Computed values

PBEsol gives hexagonal W$_{3}$Te$_{4}$ (P6$_{3}$/m) an elastic constant C33 of 154.8 GPa, an elastic constant C44 of 59.13 GPa, a Poisson's ratio (Hill average) of 0.227, a longitudinal speed of sound in a polycrystal of 3.520 km/s, a transverse speed of sound in a polycrystal of 2.093 km/s and an elastic Debye temperature of 241.6 K. PBEsol predicts that hexagonal HfZr$_{2}$VN$_{4}$ (P$\bar{6}$m2) has an elastic constant C33 of 554.8 GPa, an elastic constant C44 of 104.2 GPa, a Poisson's ratio (Hill average) of 0.281, a longitudinal speed of sound in a polycrystal of 7.191 km/s, a transverse speed of sound in a polycrystal of 3.969 km/s and an elastic Debye temperature of 594.9 K. PBEsol predicts that tetragonal LaCo$_{2}$GeSi (I4mm) has an elastic constant C33 of 153.8 GPa, an elastic constant C44 of 99.98 GPa, a Drude plasma energy (mean over directions) of 3.871 eV, a Drude plasma energy (in the basal plane) of 3.123 eV, a Drude plasma energy (along c) of 5.043 eV and a resistivity times mean free path, ρλ (mean over directions) of 13.70 10⁻¹⁶ Ω m². AM05 gives B1 BaSe an elastic constant C33 of 85.2 GPa, an elastic constant C44 of 15.7 GPa and an elastic constant C66 of 15.7 GPa. PBEsol predicts that sillenite-type Bi$_{12}$SiO$_{20}$ has an elastic constant C33 of 127 GPa, an elastic constant C44 of 25.9 GPa and an elastic constant C66 of 25.9 GPa. In experiments on Bi12SiO20 (I23), the C44 is 24.7 GPa (cubic, single crystal, 298 K). PBEsol predicts that tetragonal KNi$_{2}$Se$_{2}$ (I4/mmm) has an elastic constant C33 of 49.02 GPa, an elastic constant C44 of 21.37 GPa, a Poisson's ratio (Hill average) of 0.305, a longitudinal speed of sound in a polycrystal of 3.675 km/s, a transverse speed of sound in a polycrystal of 1.945 km/s and an elastic Debye temperature of 241.8 K. Experiment gives it a Debye temperature of 211 K (ThCr2Si2-type tetragonal, powder, calorimetric, specific heat). LDA gives Pb3SSe2 (P-3m1) an elastic constant C33 of 87.63 GPa, an elastic constant C44 of 55.02 GPa, a Poisson's ratio (Hill average) of 0.253, a longitudinal speed of sound in a polycrystal of 3.536 km/s, a transverse speed of sound in a polycrystal of 2.032 km/s and an elastic Debye temperature of 226.3 K. HSE06 predicts that tetragonal CaIr$_{2}$SiGe (I4mm) has an elastic constant C33 of 212.6 GPa, an elastic constant C44 of 79.54 GPa, a Poisson's ratio (Hill average) of 0.233, a longitudinal speed of sound in a polycrystal of 5.115 km/s, a transverse speed of sound in a polycrystal of 3.019 km/s and an elastic Debye temperature of 385.9 K. r²SCAN gives PdB (P-3m1) an elastic constant C33 of 371.3 GPa, an elastic constant C44 of 60.15 GPa, a Poisson's ratio (Hill average) of 0.330, a longitudinal speed of sound in a polycrystal of 5.671 km/s, a transverse speed of sound in a polycrystal of 2.855 km/s and an elastic Debye temperature of 427.6 K. PBEsol gives rhombohedral CaB$_{2}$GeO$_{6}$ (R$\bar{3}$) an elastic constant C33 of 157.3 GPa, an elastic constant C44 of 52.23 GPa, a Poisson's ratio (Hill average) of 0.279, a longitudinal speed of sound in a polycrystal of 7.797 km/s, a transverse speed of sound in a polycrystal of 4.315 km/s and an elastic Debye temperature of 663.8 K. PBEsol predicts that tetragonal LaCuNiP$_{2}$ (I$\bar{4}$m2) has an elastic constant C33 of 107.1 GPa, an elastic constant C44 of 40.73 GPa, a Drude plasma energy (mean over directions) of 4.147 eV, a Drude plasma energy (in the basal plane) of 4.062 eV, a Drude plasma energy (along c) of 4.311 eV and a resistivity times mean free path, ρλ (mean over directions) of 13.15 10⁻¹⁶ Ω m². r²SCAN0 predicts that CePO4 (P21/c) has an elastic constant C33 of 197 GPa, an elastic constant C44 of 54.2 GPa and an elastic constant C66 of 50.0 GPa. r²SCAN0 predicts that sodium beta-alumina (NaAl$_{11}$O$_{17}$) has an elastic constant C33 of 291 GPa, an elastic constant C44 of 42.5 GPa and an elastic constant C66 of 113 GPa. When it is measured, the C33 is 230 GPa (beta alumina, single crystal, optical interferometry), the C44 is 45 GPa (beta alumina, single crystal, optical interferometry) and the C66 is 108 GPa (beta alumina, single crystal, optical interferometry). PBEsol gives rhombohedral Sc$_{4}$LiCu$_{2}$Zn (R$\bar{3}$m) an elastic constant C33 of 133.2 GPa, an elastic constant C44 of 30.99 GPa, a Poisson's ratio (Hill average) of 0.296, a longitudinal speed of sound in a polycrystal of 5.255 km/s, a transverse speed of sound in a polycrystal of 2.827 km/s and an elastic Debye temperature of 361.8 K. PBEsol predicts that LaScCN2O2 (P3m1) has an elastic constant C33 of 222.2 GPa, an elastic constant C44 of 10.48 GPa, a Poisson's ratio (Hill average) of 0.429, a longitudinal speed of sound in a polycrystal of 5.732 km/s, a transverse speed of sound in a polycrystal of 2.022 km/s and an elastic Debye temperature of 284.4 K. PBEsol predicts that tetragonal ZrTiSi (P4/nmm) ((1,1) superlattice) has an elastic constant C33 of 297.1 GPa, an elastic constant C44 of 58.10 GPa, a highest zone-centre vibration of the computed cell of 366.2 cm⁻¹ and a Poisson's ratio (Hill average) of 0.326. vdW-DF2 predicts that SmScO3 (Pnma) has an elastic constant C33 of 264 GPa, an elastic constant C44 of 80.3 GPa and an elastic constant C66 of 96.6 GPa. PBEsol gives tetragonal ZrRhAl$_{5}$ (P4/mmm) an elastic constant C33 of 239.8 GPa, an elastic constant C44 of 73.26 GPa, a Poisson's ratio (Hill average) of 0.242, a longitudinal speed of sound in a polycrystal of 6.890 km/s, a transverse speed of sound in a polycrystal of 4.019 km/s and an elastic Debye temperature of 519.3 K. r²SCANh gives cubanite (CuFe$_{2}$S$_{3}$) (Pnma) an elastic constant C33 of 110 GPa, an elastic constant C44 of 24.8 GPa and an elastic constant C66 of 18.7 GPa. HSE06 gives La3AuN3 (P4/mmm) an elastic constant C33 of 293.1 GPa, an elastic constant C44 of 61.84 GPa, a Poisson's ratio (Hill average) of 0.269, a longitudinal speed of sound in a polycrystal of 5.103 km/s, a transverse speed of sound in a polycrystal of 2.871 km/s and an elastic Debye temperature of 360.9 K. LDA predicts that CsCl-type FeAl has an elastic constant C33 of 306 GPa, an elastic constant C44 of 160 GPa and an elastic constant C66 of 160 GPa. PBEsol predicts that hexagonal V$_{4}$InC$_{2}$As (P$\bar{6}$m2) has an elastic constant C33 of 319.3 GPa, an elastic constant C44 of 141.1 GPa, a Poisson's ratio (Hill average) of 0.239, a longitudinal speed of sound in a polycrystal of 7.018 km/s, a transverse speed of sound in a polycrystal of 4.109 km/s and an elastic Debye temperature of 588.5 K. PBEsol predicts that YCuC (P42/mmc) has an elastic constant C33 of 195.4 GPa, an elastic constant C44 of 41.78 GPa, a Poisson's ratio (Hill average) of 0.308, a longitudinal speed of sound in a polycrystal of 5.845 km/s, a transverse speed of sound in a polycrystal of 3.080 km/s and an elastic Debye temperature of 412.1 K. PBEsol gives Ta5WMo4 (P4/mmm) an elastic constant C33 of 408.0 GPa, an elastic constant C44 of 74.15 GPa, a Poisson's ratio (Hill average) of 0.344, a longitudinal speed of sound in a polycrystal of 4.950 km/s, a transverse speed of sound in a polycrystal of 2.413 km/s and an elastic Debye temperature of 317.9 K.